Simulation summary

compound & symmetry & system & functional & remark & result & experiment \\
\hline
LiGaTeS & Pna21 & - & HSE06 & - & computed minimum vertical gap between the valence and conduction bands 3.31 eV; computed band gap including spin-orbit coupling 3.02 eV & - \\
B2SeS & P3m1 & - & r2SCAN+rVV10 & - & computed minimum vertical gap between the valence and conduction bands 3.36 eV & - \\
VCr3O8 & Immm, No. 71 & - & r²SCAN & - & maximum on-site magnetic moment 1.98 μB; net magnetization 0.71 T; Fermi-level spin polarization magnitude 100 %; energy of the lowest non-ferromagnetic order relative to the ferromagnetic state 41 meV per magnetic atom & - \\
S3Cl & C2, No. 5 & - & r2SCAN+D4 & - & ρ_calc 1.99 g cm⁻³; decomposition energy (negative if stable) 14 meV atom⁻¹ & - \\
AlGaN2 & R3m, No. 160 & under 4.5 GPa pressure & GLLB-SC & - & electron effective mass m* 0.25 mₑ & - \\
AlMg & Fd-3m, No. 227 & lattice parameters set to LiAl values & GGA-PBEsol & - & DOS near EF (about ±0.2 eV) 0.407 states/eV per atom & - \\
PdPt3 & Pm-3m & - & AM05 & doubtful & DOS near EF (about ±0.4 eV) 1.551 states/eV per atom & - \\
Pt2ErB2C & I4/mmm, No. 139 & - & PBEsol with the coupling to phonons & - & Sommerfeld coefficient 14.45 mJ/(mol K²) & - \\
ZnBeS2 & P-4m2, No. 115 & - & PET-OMAD-S (machine-learned potential) & - & atomic volume 17 A^3/atom & - \\
Cu2NaP & P4/nmm, No. 129 & - & HSE06 & - & computed E_gap 0.3 eV & - \\
Cd(BH4)2 & I41/acd & - & r2SCAN+rVV10 & - & heat of formation 0.0 eV/atom & - \\
FeZrAs & P-62m, No. 189 & - & r²SCAN & - & atomic volume 16 A^3/atom & - \\
wurtzite zinc monoxide & P6_3mc, No. 186 & - & GGA-PBE & - & atomic volume 12 A^3/atom & volume = 11.90 Å³/atom (293 K, diffraction) \\
ZnNa2S2 & Ibam, No. 72 & temperature: 300, bands: hse06, carriers: holes, doping: 19 & AMSET (r2SCAN's bands fitted to HSE06's, with spin-orbit coupling) & - & fraction of hole scattering due to polar phonons in the pure crystal at 300 K 96 %; inverse hole lifetime due to polar phonons in the impurity-free crystal at 300 K 294.4 per ps; Seebeck coefficient calculated with AMSET at 300 K and a hole concentration of 10¹⁹ cm⁻³ 409 uV/K & - \\
ZrKS2 & R-3m, No. 166 & - & r2SCAN+rVV10 & - & ρ_calc 3.64 g cm⁻³; decomposition energy (negative if stable) -1 meV atom⁻¹; atomization energy per atom 5.05 eV/atom; density of states at the Fermi level 0.39 per eV per atom & - \\
AlBN2 & P-4m2 & - & GGA-PBE & - & heat of formation -0.9 eV/atom & - \\